{"compound": "defect chalcopyrite CdGa2S4", "space_group": "I-4", "method": "PET-OMAD-S (machine-learned potential)", "lowest optical phonon at the zone centre (negative if imaginary) [cm⁻¹]": 81.34, "mean linear thermal expansion coefficient at 300 K [10⁻⁶/K]": 7.329, "mean Grüneisen parameter at 300 K": 0.527, "heat capacity at constant pressure at 300 K [J/(mol K)]": 158.06, "entropy at 298.15 K [J/(mol K)]": 215.11, "experiment": "heat capacity 162 J/(mol K) (300 K), standard entropy 226.1 J/(mol K) (298 K, heat capacity integration)"}
{"compound": "α-cristobalite SiO2", "space_group": "P41212", "system": "at 6 GPa", "method": "PET-OMAD-S (machine-learned potential)", "lowest optical phonon at the zone centre (negative if imaginary) [cm⁻¹]": 79.83, "mean linear thermal expansion coefficient at 300 K [10⁻⁶/K]": 10.35, "mean Grüneisen parameter at 300 K": 0.666, "heat capacity at constant pressure at 300 K [J/(mol K)]": 44.43, "entropy at 298.15 K [J/(mol K)]": 40.68, "experiment": "SiO2 (low cristobalite, P41212) at ambient pressure: heat capacity 45 J/(mol K) (298 K); SiO2 (quartz, P3121) at ambient pressure: Grüneisen parameter 0.71 (298 K); SiO2 (α-cristobalite, P41212) at ambient pressure: linear thermal expansion coefficient 12.5 10⁻⁶/K (293 to 373 K), standard entropy 43.4 J/(mol K) (298 K)"}
{"compound": "Cd₂MgS₃", "space_group": "P3m1", "method": "PBEsol", "lowest optical phonon at the zone centre (negative if imaginary) [cm⁻¹]": 38.72, "mean linear thermal expansion coefficient at 300 K [10⁻⁶/K]": 3.458, "mean Grüneisen parameter at 300 K": 0.397, "heat capacity at constant pressure at 300 K [J/(mol K)]": 136.68, "entropy at 298.15 K [J/(mol K)]": 197.46}
{"compound": "ThCr2Si2-type Co₂SrSi₂", "method": "PBEsol", "lowest optical phonon at the zone centre (negative if imaginary) [cm⁻¹]": 162.6, "mean linear thermal expansion coefficient at 300 K [10⁻⁶/K]": 10.74, "mean Grüneisen parameter at 300 K": 1.103, "heat capacity at constant pressure at 300 K [J/(mol K)]": 112.55, "entropy at 298.15 K [J/(mol K)]": 129.80}
{"compound": "Cd₃Se₂Te", "space_group": "P3̄m1", "method": "PET-OMAD-S (machine-learned potential)", "lowest optical phonon at the zone centre (negative if imaginary) [cm⁻¹]": 41.78, "mean linear thermal expansion coefficient at 300 K [10⁻⁶/K]": 21.78, "mean Grüneisen parameter at 300 K": 2.370, "heat capacity at constant pressure at 300 K [J/(mol K)]": 153.84, "entropy at 298.15 K [J/(mol K)]": 287.22}
{"compound": "CuNiAl2", "space_group": "Fm-3m", "method": "PBEsol", "lowest optical phonon at the zone centre (negative if imaginary) [cm⁻¹]": 142.6, "mean linear thermal expansion coefficient at 300 K [10⁻⁶/K]": 13.78, "mean Grüneisen parameter at 300 K": 2.068, "heat capacity at constant pressure at 300 K [J/(mol K)]": 92.96, "entropy at 298.15 K [J/(mol K)]": 111.64}
{"compound": "BaAlGeH", "space_group": "P3m1", "method": "PET-OMAD-S (machine-learned potential)", "lowest optical phonon at the zone centre (negative if imaginary) [cm⁻¹]": 103.5, "mean linear thermal expansion coefficient at 300 K [10⁻⁶/K]": 15.46, "thermal expansion coefficient across the c axis at 300 K [10⁻⁶/K]": 8.979, "thermal expansion coefficient along the c axis at 300 K [10⁻⁶/K]": 28.41, "mean Grüneisen parameter at 300 K": 1.349, "heat capacity at constant pressure at 300 K [J/(mol K)]": 77.60}
{"compound": "L12 Tl₃La", "space_group": "Pm3̄m", "method": "PBEsol", "lowest optical phonon at the zone centre (negative if imaginary) [cm⁻¹]": 58.36, "mean linear thermal expansion coefficient at 300 K [10⁻⁶/K]": 18.87, "mean Grüneisen parameter at 300 K": 2.043, "heat capacity at constant pressure at 300 K [J/(mol K)]": 103.80, "entropy at 298.15 K [J/(mol K)]": 216.92}
{"compound": "HgCdS2", "space_group": "R3m", "method": "PBEsol", "lowest optical phonon at the zone centre (negative if imaginary) [cm⁻¹]": 31.51, "mean linear thermal expansion coefficient at 300 K [10⁻⁶/K]": 3.694, "mean Grüneisen parameter at 300 K": 0.438, "heat capacity at constant pressure at 300 K [J/(mol K)]": 93.36, "entropy at 298.15 K [J/(mol K)]": 158.48}
{"compound": "antiperovskite Sc₃BPb", "method": "PET-OMAD-S (machine-learned potential)", "lowest optical phonon at the zone centre (negative if imaginary) [cm⁻¹]": 107.4, "mean linear thermal expansion coefficient at 300 K [10⁻⁶/K]": 10.18, "mean Grüneisen parameter at 300 K": 1.327, "heat capacity at constant pressure at 300 K [J/(mol K)]": 111.10, "entropy at 298.15 K [J/(mol K)]": 149.65}
{"compound": "A15 V3Au", "space_group": "Pm-3n", "method": "PBEsol", "lowest optical phonon at the zone centre (negative if imaginary) [cm⁻¹]": 85.96, "mean linear thermal expansion coefficient at 300 K [10⁻⁶/K]": 7.837, "mean Grüneisen parameter at 300 K": 1.714, "heat capacity at constant pressure at 300 K [J/(mol K)]": 98.48, "entropy at 298.15 K [J/(mol K)]": 125.56}
{"compound": "hcp Y", "method": "PBEsol", "lowest optical phonon at the zone centre (negative if imaginary) [cm⁻¹]": 89.52, "mean linear thermal expansion coefficient at 300 K [10⁻⁶/K]": 7.027, "mean Grüneisen parameter at 300 K": 0.654, "heat capacity at constant pressure at 300 K [J/(mol K)]": 25.74, "entropy at 298.15 K [J/(mol K)]": 44.48, "experiment": "linear thermal expansion coefficient 10.6 10⁻⁶/K (polycrystal, 295 K, CRC Handbook value), Grüneisen parameter 1, heat capacity 26.5 J/(mol K) (298.15 K, evaluated compilation), standard entropy 10.62 cal/(mol K) (SOL-A, 298 K)"}
{"compound": "CaGe", "space_group": "Cmcm", "method": "PBEsol", "lowest optical phonon at the zone centre (negative if imaginary) [cm⁻¹]": 93.21, "mean linear thermal expansion coefficient at 300 K [10⁻⁶/K]": 15.18, "mean Grüneisen parameter at 300 K": 1.394, "heat capacity at constant pressure at 300 K [J/(mol K)]": 49.08, "entropy at 298.15 K [J/(mol K)]": 70.20}
{"compound": "half-Heusler PdMgSb", "method": "PBEsol", "lowest optical phonon at the zone centre (negative if imaginary) [cm⁻¹]": 150.5, "mean linear thermal expansion coefficient at 300 K [10⁻⁶/K]": 12.59, "mean Grüneisen parameter at 300 K": 1.778, "heat capacity at constant pressure at 300 K [J/(mol K)]": 73.35, "entropy at 298.15 K [J/(mol K)]": 106.95}
{"compound": "LuRbS₂", "space_group": "R3̄m", "method": "PBEsol", "lowest optical phonon at the zone centre (negative if imaginary) [cm⁻¹]": 71.95, "mean linear thermal expansion coefficient at 300 K [10⁻⁶/K]": 14.18, "thermal expansion coefficient across the c axis at 300 K [10⁻⁶/K]": 12.10, "thermal expansion coefficient along the c axis at 300 K [10⁻⁶/K]": 18.36, "mean Grüneisen parameter at 300 K": 1.340, "heat capacity at constant pressure at 300 K [J/(mol K)]": 95.72}
{"compound": "TiMgSe₃", "space_group": "R3̄", "method": "PBEsol", "lowest optical phonon at the zone centre (negative if imaginary) [cm⁻¹]": 63.97, "mean linear thermal expansion coefficient at 300 K [10⁻⁶/K]": 14.55, "mean Grüneisen parameter at 300 K": 1.550, "heat capacity at constant pressure at 300 K [J/(mol K)]": 120.35, "entropy at 298.15 K [J/(mol K)]": 179.25}
{"compound": "L12 ScPt₃", "method": "PBEsol", "lowest optical phonon at the zone centre (negative if imaginary) [cm⁻¹]": 125.9, "mean linear thermal expansion coefficient at 300 K [10⁻⁶/K]": 8.753, "mean Grüneisen parameter at 300 K": 2.301, "heat capacity at constant pressure at 300 K [J/(mol K)]": 98.44, "entropy at 298.15 K [J/(mol K)]": 142.44}
{"compound": "GaPt", "space_group": "P2₁3", "method": "PET-OMAD-S (machine-learned potential)", "lowest optical phonon at the zone centre (negative if imaginary) [cm⁻¹]": 68.24, "mean linear thermal expansion coefficient at 300 K [10⁻⁶/K]": 12.88, "mean Grüneisen parameter at 300 K": 2.583, "heat capacity at constant pressure at 300 K [J/(mol K)]": 49.44, "entropy at 298.15 K [J/(mol K)]": 78.18}
{"compound": "PdTe2", "space_group": "P-3m1", "system": "at 2 GPa", "method": "PBEsol", "lowest optical phonon at the zone centre (negative if imaginary) [cm⁻¹]": 84.17, "mean linear thermal expansion coefficient at 300 K [10⁻⁶/K]": 10.91, "mean Grüneisen parameter at 300 K": 1.532, "heat capacity at constant pressure at 300 K [J/(mol K)]": 74.49, "entropy at 298.15 K [J/(mol K)]": 122.19, "experiment": "PdTe2 (Cd(OH)2 (C6) type, P-3m1) at ambient pressure: linear thermal expansion coefficient 30 10⁻⁶/K (along c, 293 to 557 K, high-temperature X-ray diffraction); PdTe2 (CdI2 type, P-3m1) at ambient pressure: standard entropy 30.25 cal/(mol K) (298.15 K, heat capacity calorimetry); PdTe2 (P-3m1) at ambient pressure: heat capacity 76.74 J/(mol K) (300.74 K)"}
{"compound": "InN", "system": "at p = 6 GPa", "method": "PBEsol", "lowest optical phonon at the zone centre (negative if imaginary) [cm⁻¹]": 79.75, "mean linear thermal expansion coefficient at 300 K [10⁻⁶/K]": 2.498, "thermal expansion coefficient across the c axis at 300 K [10⁻⁶/K]": 2.571, "thermal expansion coefficient along the c axis at 300 K [10⁻⁶/K]": 2.352, "mean Grüneisen parameter at 300 K": 0.568, "heat capacity at constant pressure at 300 K [J/(mol K)]": 38.36, "experiment": "InN (P63mc) at ambient pressure: linear thermal expansion coefficient 3.8 10⁻⁶/K (in the basal plane, 295 K); InN (wurtzite, P63mc) at ambient pressure: linear thermal expansion coefficient 3.8 10⁻⁶/K (298 K), linear thermal expansion coefficient 2.9 10⁻⁶/K (along c, 300 K), heat capacity 41.2 J/(mol K) (300 K)"}
{"compound": "CoSbS", "space_group": "P2₁3", "method": "PBEsol", "lowest optical phonon at the zone centre (negative if imaginary) [cm⁻¹]": 113.1, "mean linear thermal expansion coefficient at 300 K [10⁻⁶/K]": 8.447, "mean Grüneisen parameter at 300 K": 1.472, "heat capacity at constant pressure at 300 K [J/(mol K)]": 67.71, "entropy at 298.15 K [J/(mol K)]": 77.13}
{"compound": "GeSi7", "space_group": "R3m", "method": "PBEsol", "lowest optical phonon at the zone centre (negative if imaginary) [cm⁻¹]": 77.08, "mean linear thermal expansion coefficient at 300 K [10⁻⁶/K]": 2.973, "thermal expansion coefficient across the c axis at 300 K [10⁻⁶/K]": 2.946, "thermal expansion coefficient along the c axis at 300 K [10⁻⁶/K]": 3.026, "mean Grüneisen parameter at 300 K": 0.486, "heat capacity at constant pressure at 300 K [J/(mol K)]": 163.36}
{"compound": "fergusonite NbLaO₄", "space_group": "C2/c", "method": "PET-OMAD-S (machine-learned potential)", "lowest optical phonon at the zone centre (negative if imaginary) [cm⁻¹]": 82.52, "mean linear thermal expansion coefficient at 300 K [10⁻⁶/K]": 7.003, "mean Grüneisen parameter at 300 K": 1.021, "heat capacity at constant pressure at 300 K [J/(mol K)]": 120.90, "entropy at 298.15 K [J/(mol K)]": 137.58, "experiment": "linear thermal expansion coefficient 14 10⁻⁶/K (298 to 777 K)"}
{"compound": "In2GaN3", "space_group": "P-3m1", "method": "PBEsol", "lowest optical phonon at the zone centre (negative if imaginary) [cm⁻¹]": 105.5, "mean linear thermal expansion coefficient at 300 K [10⁻⁶/K]": 14.18, "thermal expansion coefficient across the c axis at 300 K [10⁻⁶/K]": 15.02, "thermal expansion coefficient along the c axis at 300 K [10⁻⁶/K]": 12.50, "mean Grüneisen parameter at 300 K": 2.680, "heat capacity at constant pressure at 300 K [J/(mol K)]": 130.62}
{"compound": "half-Heusler CoZrAs", "method": "PBEsol", "lowest optical phonon at the zone centre (negative if imaginary) [cm⁻¹]": 222.8, "mean electronic relative permittivity": 18.01, "mean linear thermal expansion coefficient at 300 K [10⁻⁶/K]": 7.597, "mean Grüneisen parameter at 300 K": 1.612, "heat capacity at constant pressure at 300 K [J/(mol K)]": 69.54, "entropy at 298.15 K [J/(mol K)]": 82.50}
{"compound": "TiNaS₂", "space_group": "R3̄m", "method": "PBEsol", "lowest optical phonon at the zone centre (negative if imaginary) [cm⁻¹]": 151.5, "mean linear thermal expansion coefficient at 300 K [10⁻⁶/K]": 16.59, "thermal expansion coefficient across the c axis at 300 K [10⁻⁶/K]": 17.48, "thermal expansion coefficient along the c axis at 300 K [10⁻⁶/K]": 14.82, "mean Grüneisen parameter at 300 K": 1.539, "heat capacity at constant pressure at 300 K [J/(mol K)]": 94.20}
{"compound": "chalcopyrite CdSiAs₂", "method": "PET-OMAD-S (machine-learned potential)", "lowest optical phonon at the zone centre (negative if imaginary) [cm⁻¹]": 43.84, "mean linear thermal expansion coefficient at 300 K [10⁻⁶/K]": 6.533, "mean Grüneisen parameter at 300 K": 0.799, "heat capacity at constant pressure at 300 K [J/(mol K)]": 91.56, "entropy at 298.15 K [J/(mol K)]": 135.76, "experiment": "standard entropy 150.8 J/(mol K)"}
{"compound": "Al₂BP₃", "space_group": "P3m1", "method": "PET-OMAD-S (machine-learned potential)", "lowest optical phonon at the zone centre (negative if imaginary) [cm⁻¹]": 89.51, "mean linear thermal expansion coefficient at 300 K [10⁻⁶/K]": 3.089, "thermal expansion coefficient across the c axis at 300 K [10⁻⁶/K]": 3.342, "thermal expansion coefficient along the c axis at 300 K [10⁻⁶/K]": 2.585, "mean Grüneisen parameter at 300 K": 0.478, "heat capacity at constant pressure at 300 K [J/(mol K)]": 117.12}
{"compound": "ZnGeN₂", "space_group": "R3m", "method": "PET-OMAD-S (machine-learned potential)", "lowest optical phonon at the zone centre (negative if imaginary) [cm⁻¹]": 120.1, "mean linear thermal expansion coefficient at 300 K [10⁻⁶/K]": 5.065, "thermal expansion coefficient across the c axis at 300 K [10⁻⁶/K]": 2.961, "thermal expansion coefficient along the c axis at 300 K [10⁻⁶/K]": 9.274, "mean Grüneisen parameter at 300 K": 0.904, "heat capacity at constant pressure at 300 K [J/(mol K)]": 73.84}
{"compound": "AlN", "method": "LDA", "lowest optical phonon at the zone centre (negative if imaginary) [cm⁻¹]": 238.3, "mean linear thermal expansion coefficient at 300 K [10⁻⁶/K]": 2.769, "thermal expansion coefficient across the c axis at 300 K [10⁻⁶/K]": 2.972, "thermal expansion coefficient along the c axis at 300 K [10⁻⁶/K]": 2.361, "mean Grüneisen parameter at 300 K": 0.722, "heat capacity at constant pressure at 300 K [J/(mol K)]": 30.04, "experiment": "linear thermal expansion coefficient 4.4 10⁻⁶/K (ceramic, approximate), linear thermal expansion coefficient 5.3 10⁻⁶/K (wurtzite, in the basal plane, 293 to 1073 K, X-ray diffraction), linear thermal expansion coefficient 4.2 10⁻⁶/K (along c, 293 to 1073 K), heat capacity 29.2 J/(mol K)"}
{"compound": "Ru", "system": "at p = 3 GPa", "method": "PBEsol", "lowest optical phonon at the zone centre (negative if imaginary) [cm⁻¹]": 198.8, "mean linear thermal expansion coefficient at 300 K [10⁻⁶/K]": 5.502, "thermal expansion coefficient across the c axis at 300 K [10⁻⁶/K]": 4.941, "thermal expansion coefficient along the c axis at 300 K [10⁻⁶/K]": 6.623, "mean Grüneisen parameter at 300 K": 2.033, "heat capacity at constant pressure at 300 K [J/(mol K)]": 23.68, "experiment": "Ru (P63/mmc) at ambient pressure: heat capacity 24.2 J/(mol K) (298 K); Ru (hcp, P63/mmc) at ambient pressure: linear thermal expansion coefficient 6.4 10⁻⁶/K, linear thermal expansion coefficient 6.7 10⁻⁶/K (in the basal plane, 300 K); Ru (hexagonal, P63/mmc) at ambient pressure: linear thermal expansion coefficient 8.8 10⁻⁶/K (along c, 323 K)"}
{"compound": "PbSc₃C", "space_group": "Pm3̄m", "method": "PBEsol", "lowest optical phonon at the zone centre (negative if imaginary) [cm⁻¹]": 126.3, "mean linear thermal expansion coefficient at 300 K [10⁻⁶/K]": 8.635, "mean Grüneisen parameter at 300 K": 1.365, "heat capacity at constant pressure at 300 K [J/(mol K)]": 111.35, "entropy at 298.15 K [J/(mol K)]": 137.30}